Task: estimate the DFT (r2SCAN) result for Zr2Rh3Au [P-3m1].
Answer: reflectance dip wavelength 440 nm and dip reflectivity R_dip 48 %

Task: estimate the DFT (r2SCAN) result for PbPd2Tm2 [P4/mbm].
Answer: Drude plasma energy 4.6 eV, RMS Fermi speed 0.61 ×10⁶ m/s, N(EF) for both spins 0.47 per eV per atom, λep 0.40, λtr 0.45 and energy below which phonons contribute 50% of the transport coupling constant λtr 8.9 meV

Task: estimate the MN15-L result for HgCdMg4S6 [P1].
Answer: electron effective mass 0.29 m_e

Task: estimate the DFT (r2SCAN) result for Al4Pd2La3 [C2/m].
Answer: elastic stiffness constant C46 -1.4 GPa

Q: What does r²SCAN with HSE06 band edges give for Ni at an interstitial site in rhombohedral TiBaO3 (remark: further charges may be stable)?
A: The full width at half maximum of the emission band at 300 K for hole capture at charge +1 is 0.72 eV.

Q: What does DFT (r2SCAN) give for Al4Ir2CoLa [R-3m]?
A: The number of electrons in occupied 5d states per Ir atom is 8.2, the centre of gravity of the occupied Ir 5d states with respect to the Fermi energy is -3.14 eV, the number of electrons in occupied 3p states per Al atom is 2.1 and the centre of gravity of the occupied Al 3p states with respect to the Fermi energy is -3.78 eV.

Task: estimate the hybrid DFT (HSE06) result for MgLa6Ge2Se14 [P3].
Answer: optical permittivity ε_opt 7.26, index of refraction (n) 2.69, optical anisotropy Δn 0.035, electronic zero-frequency reflectivity R(0) 0.210 and electronic polarisability 98.5 Å³ per formula unit

Q: What does PET-OMAD-S+D3(BJ) (machine-learned potential) give for C6H4BCl3N2Se [C2/m]?
A: The atomic volume is 13.3 Å^3/atom.
In the lab, it shows a volume of 14.43 Å³/atom (296 K, diffraction).